| crystal | space group | system | functional | remark | result | experimental value |
|---|---|---|---|---|---|---|
| gray Se | - | ε_[11-20] = +1.5%, uniaxial | rev-vdW-DF2 | without LO-TO splitting | highest Γ-point phonon frequency 198 cm⁻¹ | unstrained Se (trigonal, P3121): highest zone-centre phonon = 233 cm⁻¹ (vibrational spectroscopy) |
| Fe17Ni12 | I-43m | - | r²SCAN | - | theoretical density 8.23 g/cc; decomposition energy (negative if stable) 78 meV per atom; cohesive energy 4.67 eV per atom; density of states at the Fermi energy 0.72 per eV per atom | - |
| kotoite-type Co3(BO3)2(011) slab | - | O termination above CoO, from the bulk band edges | r2SCAN+U | - | surface ionization energy 6.12 eV | - |
| RbBiTe2 | R-3m | - | PBEsol on HSE06 bands+SOC | - | electron mobility (directional average, 300 K) 149.6 cm²/Vs; mobility of electrons within the basal plane at T = 300 K 206.2 cm²/Vs; electron mobility μe in the c direction at 300 K 36.25 cm²/Vs | - |
| SrMn2AsP | I4mm | 300 K | r²SCAN | - | median MFP of heat-carrying phonons 16 nm; median speed of heat-carrying phonons 2.2 km s⁻¹; median heat-carrier lifetime 7.2 ps | - |
| Ag3VSe2S2(201) slab | Cmm2 | 3 Ag termination above Se, from the bulk band edges | HSE06 | - | surface electron affinity (EA) 4.92 eV | - |
| infinite-layer SrCuO2(101) slab | P4/mmm | half a plane of O termination above SrCuO | r²SCAN | - | surface energy 1.10 J m-2 | - |
| β-Ga2Se3 | - | Zn substituting for Ga (ZnGa), 4a site at (0, 0.09, 0) | r2SCAN with HSE06 band edges | further charges may be stable | number of unpaired electrons in the 0 charge state 1; number of unpaired electrons in the -1 charge state 0.00 | - |
| PtTe5 | P2/m | - | r2SCAN+rVV10 | - | ΔEf -0.17 eV per atom | - |
| YPtGa | Pnma | - | r²SCAN | - | Ga 4p PDOS per atom integrated over occupied states 2.3; mean energy of the filled gallium 4p states measured from the Fermi level -2.87 eV | - |
| V6Cr5Ru | Immm | - | r2SCAN+SOC | - | spin magnetization 0.19 T | - |
| MgSn3Te4 | P4/mmm | - | r2SCAN+rVV10 | - | Im ε_inter at ħω = 0.5 eV 6.5; Im ε_inter at ħω = 0.75 eV 16; Im ε_inter at ħω = 1 eV 28; Im ε_inter at ħω = 1.25 eV 41; Im ε_inter at ħω = 1.5 eV 53; Im ε_inter at ħω = 2 eV 33 | - |
| Ag4MnSb2S6 | P2_1/c | - | r²SCAN | - | modulus of rigidity (G) 19.5 GPa; E 51.0 GPa; Poisson's ratio 0.31; theoretical density 5.42 g/cc; bulk modulus B 42.4 GPa; universal elastic anisotropy (AU) 0.38 | density = 5.51 g/cm³ (samsonite, single crystal, microbalance) |
| YSI | Pmmn | 2D form, 1 layer thick | SevenNet-0+D3(BJ) (machine-learned potential) | - | cleavage energy 0.22 J m-2 | - |
| FeRh4Si2(010) slab | Pnma | - | r²SCAN | - | surface energy 2.15 J m-2 | - |
| Na6InSn2 | R-3m | - | r²SCAN | - | L* 74; colour parameter a* 2; CIE b* -11; CIELAB chroma C* 11 | - |
| Na3Nd2AcTe6 | C2/m | - | r2SCAN+rVV10 | 4f levels left out | E above hull 4 meV per atom; theoretical density 5.49 g/cc; SOC-corrected formation energy -1.582 eV per atom | - |
| YZnAsO | P4/nmm | 300 K | r²SCAN | - | median speed of the phonons responsible for heat conduction along the easiest heat-flow direction 2.1 km s⁻¹; median heat-carrier lifetime in the most thermally conductive direction 5.0 ps | - |
| ordered ZnS0.4Se0.4Te0.2 | I-4m2 | - | LDA | - | calculated minimum vertical band gap 0.936 eV | - |
| Nd5Sb3 | P6_3/mcm | - | r2SCAN+rVV10 | - | average Bader volume per Nd atom 25.3 Å^3; average Bader volume per Sb atom 38.3 Å^3 | - |
| ordered W0.8Mo0.2(001) slab | I4/mmm | - | r²SCAN | - | surface energy 3.63 J m-2 | - |
| Ga2GeO5 | Cmcm | Si on Ga's site, in the growth that favours it most | r2SCAN with HSE06 band edges | - | defect formation energy of the +1 charge state for EF at the valence band edge -2.31 eV; defect formation energy of the 0 charge state for EF at the valence band edge 2.22 eV | - |
| cubic Laves phase TaCo2 | - | - | PBEsol | - | net magnetization 0.19 μB per atom | - |
| YMn2Ge2 | I4/mmm | - | HSE06 | - | net magnetization 1.60 μB per atom | - |
| ordered Hf0.75Zr0.25O2(1-11) slab | P1 | - | r²SCAN | may be polar | surface energy 1.64 J m-2 | - |
| C14H11O4Rb | C2/c | - | r2SCAN+rVV10 | - | theoretical density 1.76 g/cc | - |
| Rb4La3CeS8 | R-3m | - | r2SCAN+rVV10 | - | magnetisation μ0M 0.024 T | - |
| CsYbGaS3 | Cmcm | - | r2SCAN+rVV10 | - | Vzz(Cs) 5.67 ×10²¹ V/m²; (Vxx − Vyy)/Vzz at the Cs site 0.66; absolute value of the nuclear quadrupole coupling constant of cesium 0.470 MHz; highest ν_NQR(Cs) 0.096 MHz; Vzz(Ga) -7.44 ×10²¹ V/m²; (Vxx − Vyy)/Vzz at the Ga site 0.64 | - |
| RhPd6Pt5 | Immm | - | r²SCAN | - | nearest-neighbour bond length d(Pd–Pt) 2.74 Å; shortest Pt–Pt bond length 2.74 Å; shortest Pd–Pd bond length 2.75 Å; nearest-neighbour bond length d(Rh–Pt) 2.75 Å | - |
| amorphous (Al2O3)0.149(TiO2)0.092(TeO2)0.759 | - | - | r2SCAN with HSE06's shift | a learned potential made the glass | calculated optical band gap (Tauc) 3.779 eV; index of refraction at 633 nm 2.011 | - |
| NaCaLuH6 | P-6 | - | r2SCAN+SOC | - | valence-band spin-splitting energy 0.00 meV; coefficient α of the SOC-induced valence-band spin splitting 0.05 eV Å; conduction-band spin splitting 29 meV | - |
| Cs2SnAs2 | Ibam | - | r2SCAN+rVV10 | - | theoretical density 4.52 g/cc; decomposition energy (negative if stable) -42 meV per atom; cohesive energy 2.83 eV per atom | - |